Calculated properties

MnK2GeSe4 (I-42m); HSE06; calculated smallest valence-to-conduction band separation at the same k-point: 2.71 eV
V3CaO5 (P21/m); HSE06; calculated smallest valence-to-conduction band separation at the same k-point: 1.37 eV
Sc6Ca13F43 (R3); HSE06; calculated smallest valence-to-conduction band separation at the same k-point: 0.46 eV
Ag2BeGeSe4 (I-4); r2SCAN+rVV10; calculated smallest valence-to-conduction band separation at the same k-point: 1.11 eV
ZrSc2Tl2Se6 (C2/m); HSE06; calculated smallest valence-to-conduction band separation at the same k-point: 1.97 eV; calculated band-gap energy (incl. SOC): 1.23 eV; calculated minimum direct band gap with spin-orbit coupling: 1.89 eV
BeAl2SiN4 (I-4); HSE06; calculated smallest valence-to-conduction band separation at the same k-point: 4.68 eV
MnSb2F8 (C2/m); HSE06; calculated smallest valence-to-conduction band separation at the same k-point: 5.23 eV; calculated band-gap energy (incl. SOC): 5.11 eV
AlGaIn2SiTe4 (P-3m1); HSE06; calculated smallest valence-to-conduction band separation at the same k-point: 1.25 eV
IrMgLiH6 (P-43m); HSE06; calculated smallest valence-to-conduction band separation at the same k-point: 5.06 eV; calculated band-gap energy (incl. SOC): 4.52 eV; calculated minimum direct band gap with spin-orbit coupling: 4.88 eV
TaCl4 (C2/m); HSE06; calculated smallest valence-to-conduction band separation at the same k-point: 2.15 eV; calculated band-gap energy (incl. SOC): 2.09 eV; calculated minimum direct band gap with spin-orbit coupling: 2.13 eV
α-lithium aluminium hydride; HSE06; calculated smallest valence-to-conduction band separation at the same k-point: 6.05 eV
hexagonal BaTiS3 (P63/mmc); HSE06; calculated smallest valence-to-conduction band separation at the same k-point: 0.14 eV; calculated band-gap energy (incl. SOC): 0.14 eV; calculated minimum direct band gap with spin-orbit coupling: 0.14 eV; vs observed: band gap 0.27 eV (lowest infrared absorption edge), band gap 0.35 eV (lowest absorption edge in polarised infrared transmission)